Simulation summary

r2SCAN meta-GGA predicts that La$_2$Te$_4$O$_{11}$ (C2/c) has a cell volume per atom of 16 Å³/atom. Experimentally, La2Te4O11 (C2/c) has a volume of 15.78 Å³/atom (diffraction).
r2SCAN meta-GGA predicts that Cr$_4$Rh$_4$Ir$_5$ (I4/m) has a cell volume per atom of 14 Å³/atom.
r2SCAN+rVV10 gives C$_{15}$H$_{10}$F$_3$NO$_2$ (P2$_1$) a cell volume per atom of 9 Å³/atom.
SOGGA11 gives LiSrBi (P6$_3$/mmc) a cell volume per atom of 30 Å³/atom.
r2SCAN meta-GGA gives MgSi$_5$ (P2$_1$/m) a cell volume per atom of 20 Å³/atom.
GGA-PBEsol gives Ti$_2$ZnO (Cmcm) a cell volume per atom of 12 Å³/atom.
HSE06 hybrid DFT predicts that AlBiO$_2$ (C2/m) has a cell volume per atom of 14 Å³/atom.
PET-OMAD-S (machine-learned potential) predicts that La$_2$S$_2$Te (I4/mmm) has a cell volume per atom of 29 Å³/atom.
PET-MAD-S 1.6 (machine-learned potential) predicts that GaB$_4$N$_3$P$_2$ (Imm2) has a cell volume per atom of 9 Å³/atom.
DFT-LDA gives ZnSe (Fm-3m) a cell volume per atom of 18 Å³/atom. In experiments on ZnSe (F-43m), the volume is 22.76 Å³/atom (diffraction).
GGA-PBEsol gives Gd$_2$CCl (R$\bar{3}$m) a cell volume per atom of 19 Å³/atom.
GGA-PBEsol predicts that Pb$_3$O$_4$ (Pbam) (pressure: 3 GPa) has a cell volume per atom of 16 Å³/atom. In experiments on Pb3O4 (P42/mbc) at ambient pressure, the volume is 18.20 Å³/atom (293 K, diffraction).
HSE06 hybrid DFT gives GdYSc$_2$O$_6$ (Pmn2$_1$) a cell volume per atom of 12 Å³/atom.
rVV10 predicts that paramelaconite (Cu$_4$O$_3$) has a cell volume per atom of 12 Å³/atom. Experiment gives it a volume of 12.09 Å³/atom (diffraction).
HSE06 hybrid DFT gives CaYLi$_2$Sn$_2$ (P$\bar{3}$m1) a cell volume per atom of 24 Å³/atom.
r2SCAN+rVV10 predicts that WGe2 (I4/mmm) has a cell volume per atom of 15 Å³/atom.
r2SCAN meta-GGA gives calcium-intercalated graphite (CaC$_6$) a cell volume per atom of 10 Å³/atom.
r2SCAN meta-GGA predicts that Ba$_2$La$_3$Sn$_4$ (P2$_1$/c) has a cell volume per atom of 37 Å³/atom.
PET-OMat-S (machine-learned potential) gives BaSrSi3 (Amm2) a cell volume per atom of 26 Å³/atom.
GGA-PBEsol gives Ta$_2$Nb$_3$Ge (Cmmm) a cell volume per atom of 17 Å³/atom.
r2SCAN meta-GGA predicts that Zr$_3$Ta$_4$ (I4/mmm) has a cell volume per atom of 20 Å³/atom.
HSE06 hybrid DFT gives double perovskite Ca$_2$InTaO$_6$ a cell volume per atom of 12 Å³/atom.
r2SCAN meta-GGA predicts that Sc$_2$TiWN$_4$ (Pmmn) has a cell volume per atom of 10 Å³/atom.
GGA-PBEsol gives Sr2SnO4 (P21/c) (+0.8% uniaxial strain along [010]) a cell volume per atom of 16 Å³/atom.
SevenNet-0 (machine-learned potential) predicts that TaMo$_6$Cr (Cmmm) has a cell volume per atom of 16 Å³/atom.
r2SCAN+U gives Ba$_2$Cu$_3$ScO$_6$ (P4/mmm) a cell volume per atom of 14 Å³/atom.
PET-OMAD-S (machine-learned potential) gives BeZnTeS (Cm) a cell volume per atom of 20 Å³/atom.
r2SCAN meta-GGA predicts that B2Al3In3Sb4As4 (C2) has a cell volume per atom of 25 Å³/atom.
PET-OMAD-S (machine-learned potential) gives YLa (P$\bar{3}$m1) a cell volume per atom of 33 Å³/atom.
r2SCAN meta-GGA gives Zr$_2$CrWTa$_4$C$_8$ (P$\bar{1}$) (biaxial ε$_∥$ = +3%, (001) plane) a cell volume per atom of 12 Å³/atom.
r2SCAN+U gives Cu7Cr8SbO32 (P-1) a cell volume per atom of 12 Å³/atom.
r2SCAN meta-GGA predicts that Mg$_5$Pt$_6$Au (Immm) has a cell volume per atom of 16 Å³/atom.